fluorite-type LaH2: calculated and measured properties

Band gap
- expt.: 0 eV (a metal, no gap)
- calculated, DFT-LDA: 0.00 eV
- calculated, hybrid DFT (HSE06): 0.00 eV
- calculated, MS2: 0.00 eV
- calculated, rev-vdW-DF2: 0.00 eV
- calculated, PW91: 0.00 eV
- calculated, vdW-DF-C09: 0.00 eV
- calculated, DFT (PBE): 0.00 eV
- calculated, r²SCAN-L: 0.00 eV
- calculated, rSCAN: 0.00 eV
- calculated, DFT (PBEsol): 0.00 eV
- calculated, r²SCAN+rVV10: 0.00 eV
- calculated, DFT (r2SCAN): 0.00 eV
- calculated, PBE+SOC: 0.00 eV
- calculated, PBEsol+SOC: 0.00 eV

Entropy at 300 K
- expt.: 12.35 cal/(mol K) (standard entropy, 298 K)
- expt.: 51.7 J/(mol K) (standard entropy, cubic, 298 K)
- calculated, DFT-LDA: 47.34 J/(K mol LaH2)
- calculated, DFT (PBEsol): 47.73 J/(K mol LaH2)

Bulk modulus
- expt.: 66.7 GPa (at room temperature, by high-pressure x-ray diffraction)
- calculated, PBE+D3(BJ): 65.65 GPa
- calculated, DFT (r2SCAN): 64.09 GPa
- calculated, MACE-MPA-0 (machine-learned potential): 73.54 GPa
- calculated, PW91: 61.54 GPa
- calculated, hybrid DFT (HSE06): 65.87 GPa
- calculated, PET-MAD-S 1.6 (machine-learned potential): 49.73 GPa
- calculated, PET-OMat-S (machine-learned potential): 61.58 GPa
- calculated, DFT-LDA: 69.74 GPa
- calculated, rev-vdW-DF2: 69.96 GPa
- calculated, optB88-vdW: 70.14 GPa
- calculated, DFT (PBE): 62.49 GPa
- calculated, DFT (PBEsol): 67 GPa
- calculated, HSEsol: 69.27 GPa

Lattice constant a
- expt.: 5.663 Å (fluorite)
- expt.: 5.667 Å (fluorite, X-ray diffraction)
- expt.: 5.658 Å (diffraction)
- calculated, DFT (PBEsol): 5.595 Å
- calculated, r²SCAN+D4: 5.636 Å
- calculated, hybrid DFT (HSE06): 5.647 Å
- calculated, PBE+D3: 5.601 Å
- calculated, DFT (r2SCAN): 5.666 Å
- calculated, PBE0: 5.654 Å
- calculated, HSE06+D3: 5.566 Å
- calculated, BLYP: 5.736 Å
- calculated, DFT (PBE): 5.66 Å
- calculated, MS2: 5.631 Å
- calculated, revPBE: 5.693 Å
- calculated, DFT-LDA: 5.557 Å
- calculated, SCAN: 5.656 Å
- calculated, AM05: 5.606 Å